Calculated properties

- monoclinic platinum antimonide Pt2Sb in C2/m, #12: r2SCAN mean Bader charge (Pt) -0.45 e, mean Bader charge (Sb) 0.90 e
- rhombohedral ordered MgAl0.5In1.5O4 in R-3m, #166, on the lattice of Mg2AlGa3O8: r2SCAN+D3(BJ) calculated smallest direct gap 3.796 eV
- TiNiSi-type MnCoSi, +2% uniaxial strain along [010]: PBEsol+SOC density of states within about 0.4 eV of the Fermi level 0.608 states/eV per atom, largest spin moment on one atom 3.001 μB, largest orbital moment on one atom, in size 0.030 μB [experiment: unstrained MnCoSi (Pnma): ordered moment = 2.6 μB (for Mn, 4.2 K, neutron diffraction)]
- hexagonal Pd6GeAs2 in P-62m, #189: r2SCAN elastic constant (C11) 208 GPa, elastic constant (C12) 156 GPa, elastic constant (C13) 143 GPa, elastic constant (C33) 165 GPa, elastic constant (C44) 50.6 GPa
- tetragonal potassium indium telluride KInTe2 in I4/mcm, #140: r2SCAN+SOC (remark: The undoped crystal's own electrons and holes change the coefficient by 10 μV/K or more up to 10¹⁸ per cm³ at 900 K, and the second set's often at heavier doping and lower temperature too. Those values hang on the gap, and on giving electrons and holes the same relaxation time. r2SCAN usually makes a gap too narrow. HSE06 gives these bands a gap of 1.58 eV) undoped carriers of each sign (900 K) 5e+16 per cm³
- melt-quenched amorphous Zr62Si38: r2SCAN (remark: a learned potential made the glass; this method failed its lab check) total thermal conductivity at 300 K 3.89 W/(m K), electronic thermal conductivity at 300 K 3.39 W/(m K), vibrational thermal conductivity at 300 K 0.49 W/(m K)
- defect chalcopyrite ZnGa2S4 in I-4, S on Ga's site, site 2c at 0 0.5 0.25: HSE06 (remark: further charges may be stable) transition level above valence band (+3/+1) 0.30 eV, transition level below conduction band (+3/+1) 3.24 eV, transition level above valence band (+1/0) 0.98 eV, transition level below conduction band (+1/0) 2.56 eV, transition level above valence band (0/-1) 1.77 eV, transition level below conduction band (0/-1) 1.77 eV
- P4/mmm TiAl (101)/P63mc AlN (11-20) junction: r2SCAN+rVV10 (remark: this method failed a lab check: work of separation) work of separation 2.28 J/m²